When MoTaCl7 (space group #131) is calculated with r²SCAN+rVV10, the calculated band gap is 0.37 eV.
We ran HSEsol on BaMg2CdTe4 (space group I-42m) and found that its calculated band gap is 1.70 eV.
Experiment gives Zr3N4 (Pnma) a band gap of 1.8 eV (optical absorption). We ran GW (G0W0 from r²SCAN) on o-Zr3N4 and found that its calculated band gap is 1.93 eV.
Measurements on Mg3Sb2 (P-3m1) find a band gap of 0.82 eV (α, 298 K). When Mg3Sb2 (space group #164) is calculated with revTPSS, the calculated band gap is 0.24 eV.
When PtMnF6 (space group #148) is calculated with hybrid DFT (HSE06), the calculated band gap is 3.78 eV.
In experiments on unstrained RbBr (NaCl structure, Fm-3m), the band gap is 7.2 eV. When RbBr (space group #225) (in the RbCl lattice) is calculated with PBE+D3, the calculated band gap is 4.59 eV.
When cubic perovskite CaCsCl3 (space group #221) is calculated with G0W0 with spin-orbit coupling, the calculated band gap is 8.51 eV.
When Sc2InAlN4 (space group P2/m) (-1.5% biaxial strain in the (001) plane) is calculated with hybrid DFT (HSE06), the calculated band gap is 2.50 eV.
Experiment gives WCu2S4 (I-42m) an optical gap of 2.1 eV (roughly, at an unstated temperature, by diffuse reflectance, on a powder). When I-WCu2S4 is calculated with HSE06+D3, the calculated band gap is 2.27 eV.
Experimentally, TiO2 (anatase, I41/amd) at ambient pressure has a band gap of 3.2 eV (bulk value). We ran GFN1-xTB (tight binding) on anatase (TiO2) (at a pressure of 3 GPa) and found that its calculated band gap is 1.72 eV.
Measurements on ZnO (F-43m) find a band gap of 3.27 eV (zinc blende). When ZnO (space group #216) is calculated with DFT (r2SCAN), the calculated band gap is 1.12 eV.
We ran r²SCANh on Pd2La2O5 (space group #84) and found that its calculated band gap is 2.41 eV.
We ran hybrid DFT (HSE06) on (SCl2)(Br2) (space group Pmmn) and found that its calculated band gap is 2.04 eV.
We ran hybrid DFT (HSE06) on YAgTe2 (space group #166) and found that its calculated band gap is 1.57 eV.
We ran hybrid DFT (HSE06) on W3Ca2Rb2O12 (space group #198) and found that its calculated band gap is 5.96 eV.
When CrPdCl6 (space group #13) is calculated with r²SCAN+U+rVV10, the calculated band gap is 0.71 eV.
When ScRbTe2 (space group #166) is calculated with hybrid DFT (HSE06), the calculated band gap is 1.65 eV.
When VAgK2Se4 (space group #70) is calculated with hybrid DFT (HSE06), the calculated band gap is 1.92 eV.
In experiments on bulk Ga2PAs (alloy, F-43m), the band gap is 2.0 eV (300 K). When the (100) Ga2PAs surface (space group #31) (d_slab = 4.0 Å) is calculated with HSE06@PBE, the calculated band gap is 2.62 eV.
In the lab, Li4GeS4 (orthorhombic, Pnma) shows a band gap of 4.13 eV. We ran hybrid DFT (HSE06) on Li4GeS4 (space group #137) and found that its calculated band gap is 4.33 eV.
When Mn2LiCsAs2 (space group #59) is calculated with r²SCAN+rVV10, the calculated band gap is 0.67 eV.
When Ti2Al (space group I4/mmm) is calculated with r²SCANh, the calculated band gap is 0.00 eV.
Measurements on NaAlSi (P4/nmm) find a band gap of 0 eV (a metal, no gap). We ran hybrid DFT (HSE06) on NaAlSi (space group P4/nmm) and found that its calculated band gap is 0.00 eV.
When tetragonal TiPbO3 ((001) in-plane biaxial strain of +1%) is calculated with GLLB-SC, the calculated band gap is 3.11 eV.
When KSnP (space group P63mc) is calculated with rev-vdW-DF2, the calculated band gap is 0.71 eV.
Experimentally, Si0.5Ge0.5 (alloy, amorphous) has an optical gap of 1.45 eV (film, hydrogenated a-Si,Ge:H, about 50 at.% Ge, glow discharge, Tauc plot). We ran WC on zinc-blende SiGe (space group #216) ((001) in-plane biaxial strain of -0.5%) and found that its calculated band gap is 0.41 eV.
When VTiZrN3 (space group #156) (uniaxially strained by -1.6% along [1-100]) is calculated with MS2, the calculated band gap is 0.00 eV.
When WTaN2 (space group #156) ((0001) in-plane biaxial strain of +1.6%) is calculated with DFT-PBEsol, the calculated band gap is 0.00 eV.
We ran optB86b-vdW on PdNa4Se2S (space group #12) and found that its calculated band gap is 0.42 eV.
When Ti2Cu2Rb3Cl13 (space group #25) is calculated with hybrid DFT (HSE06), the calculated band gap is 1.18 eV.
We ran DFT (r2SCAN) on TlRbCsCl3 (space group #139) and found that its calculated band gap is 4.19 eV.
We ran SCAN on Cs4HFI2 (space group #65) and found that its calculated band gap is 3.36 eV.